[r²SCAN+rVV10] C5H4NBr3 (space group C2/m): field gradient Vzz (N) = 2.13 ×10²¹ V/m², field gradient's asymmetry (N) = 0.27, quadrupole coupling size (N) = 1.05 MHz, highest NQR line (N) = 0.860 MHz
[r²SCAN+rVV10] monoclinic Li₂Pb₃USe₆ (space group #12): volume = 26.1 Å³/atom
[DFT (r2SCAN)] orthorhombic Ti₃MoPd (space group #63): reflectance (450 nm) = 61 %, reflectance (550 nm) = 62 %, reflectance (633 nm) = 64 %, reflectance (650 nm) = 64 %
[HSE06 + spin-orbit coupling] orthorhombic SrGe₆N₈ (space group #44), conduction electrons: Seebeck coefficient at 600 K (doping 1e+18 per cm³) = -643 μV/K, Seebeck coefficient at 600 K (doping 1e+19 per cm³) = -445 μV/K, Seebeck coefficient at 600 K (doping 1e+20 per cm³) = -252 μV/K, Seebeck coefficient at 600 K (doping 1e+21 per cm³) = -99 μV/K
[BEEF-vdW] tetragonal Ga₂AlPAs₂ (space group #119): transverse speed of sound in a polycrystal = 3.174 km/s, elastic Debye temperature = 368.9 K
[DFT (r2SCAN)] orthorhombic BaMg₅Au₃ (space group #63): absorption of a small sphere in water (400 to 700 nm) = 23 μm²/μm³, absorption of a small sphere in water (700 to 1350 nm) = 4.3 μm²/μm³
[DFT (r2SCAN)] Y2IrSi (space group P21/m): permittivity at 633 nm (ε1) = -3.3, permittivity at 633 nm (ε2) = 13
[DFT (r2SCAN)] CaPdGaGe2 (space group I4mm): reflectance (450 nm) = 49 %, reflectance (550 nm) = 52 %, reflectance (633 nm) = 70 %, reflectance (650 nm) = 73 %
[DFT (r2SCAN)] hexagonal Y₃Mg₃IrCu₂ (space group #189): states at the Fermi level per eV per atom of its element (Y 4d) = 1.47, states at the Fermi level per eV per atom of its element (Ir 5d) = 0.41, states at the Fermi level per eV per atom of its element (Cu 3d) = 0.092
[HSE06+D3(BJ)] monoclinic RhTeCl (space group #12), two-dimensional structure, 3 monolayers: calculated band gap = 1.81 eV; vs lab value: bulk RhTeCl (C2/m): band gap = 0.7 eV (295 K, transmission EELS excitation onset)
[r²SCAN with HSE06 band edges] monoclinic SrGa₂Si₂O₈ (space group #15), Si-on-Ga antisite defect (Si_{Ga}), 8f site at (0.13, 0.07, 0.88), most favorable growth conditions for the defect: formation energy with Fermi level at valence band top (charge +1) = -4.03 eV
[r²SCAN+rVV10 with HSE06 band edges] cubic ordered Ga₀.₂₅Al₀.₇₅Sb (space group #215), Pr atom occupying a Ga lattice site (Pr_{Ga}), at the allowed chemical potentials that minimize its formation energy: formation energy with Fermi level at valence band top (charge +2) = 3.33 eV, formation energy with Fermi level at valence band top (charge +1) = 2.75 eV, formation energy with Fermi level at valence band top (charge 0) = 2.52 eV, formation energy with Fermi level at valence band top (charge -1) = 3.98 eV